Calculated properties

| formula | space group | case | expt. | theory | result |
|---|---|---|---|---|---|
| LiCrTiO4 | Pmc21 | - | - | r2SCAN+U | largest atomic magnetic moment 2.41 Bohr magnetons; μ_0M_s 0.00 T; energetic preference for ferromagnetism over the lowest-lying alternative ordering -8 meV per magnetic atom |
| monoclinic Al₄Ga₂As₃Sb₃ | Cm | - | - | PBE0@PBE | theoretical min. direct gap 1.655 eV |
| hexagonal BiAuNa₂ | P6₃/mmc | - | - | r²SCAN | atomic volume 26.6 Å3/atom |
| cubic AlZnIr₂ | Fm3̄m | - | - | PBEsol | mean linear thermal expansion coefficient at 300 K (full QHA, PBEsol) 8.6 10⁻⁶/K; PBEsol percentage of the other modes' thermal expansion cancelled at 300 K by phonons that stiffen on expansion 0.0 % |
| full-Heusler MnRh₂Ge | - | - | saturation moment per atom = 1.07 μB (L21, spontaneous magnetisation at 4.2 or 5 K) | r2SCAN+rVV10 | largest atomic magnetic moment 3.85 Bohr magnetons; μ_0M_s 1.07 T; modulus of the electron spin polarization P(EF) 83 %; energetic preference for ferromagnetism over the lowest-lying alternative ordering 47 meV per magnetic atom |
| monoclinic ScHg₂CsCl₆ | C2/m | - | - | r2SCAN+rVV10 | total magnetic moment per atom 0.00 μB/atom |
| tetragonal GaCuTi₂ | I4/mmm | on the lattice of Ti2CuAl | - | LDA | total magnetic moment per atom 0.00 μB/atom |
| trigonal Bi₂NdNa₃ | P3̄m1 | - | - | PET-OMat, quasi-harmonic to first order (on a structure that the potential relaxed and DFT didn't) | mean linear thermal expansivity at 300 K calculated with a machine-learned force field (MLFF) 34.5 10⁻⁶/K; Grüneisen parameter γ at 300 K (MLIP) 2.11; αa(300 K) from a machine-learned interatomic potential 28.8 10⁻⁶/K; αb (300 K, MLIP) 28.8 10⁻⁶/K; αc (300 K, MLIP) 45.7 10⁻⁶/K |
| CaZnPb | P63mc | - | - | PBEsol | product λ⟨ω²⟩ of EPC constant and mean square phonon frequency 28 meV²; logarithmic average phonon frequency ω_log 10.3 meV |
| tetragonal Ga₃Li₂ | I4₁/amd | - | - | r²SCAN | D_calc 4.49 g/cm³; E_compound − E_competing phases 6 meV/atom; crystal binding energy relative to isolated atoms 2.66 eV atom⁻¹; electronic DOS g(EF) 0.24 per eV per atom |
| B2 RuGa | - | - | formation enthalpy = -70.8 kJ/mol (powder, high-temperature direct synthesis calorimetry) | PBE+SOC | ΔHf -0.26 eV atom⁻¹ |
| tetragonal In₃₇ZnCdRh₅ | P4 | - | - | r²SCAN | D_calc 7.76 g/cm³; E_compound − E_competing phases 22 meV/atom; crystal binding energy relative to isolated atoms 2.85 eV atom⁻¹; electronic DOS g(EF) 0.43 per eV per atom |
| Hf3Ge2O10 | P-1 | - | - | PBE | atomic volume 11.3 Å3/atom |
| rhombohedral Ir₃In₅Be₄S₁₆ | R3̄m | - | - | r2SCANh | ΔHf -0.77 eV atom⁻¹ |
| trigonal AlAgSeS(112̄1) slab | P3m1 | - | - | r2SCAN+rVV10 | surface energy 0.60 J m-2 |
| Sr2SF2 | P-3m1 | - | - | HSE06 | theoretical smallest valence-to-conduction band separation at the same k-point 4.64 eV |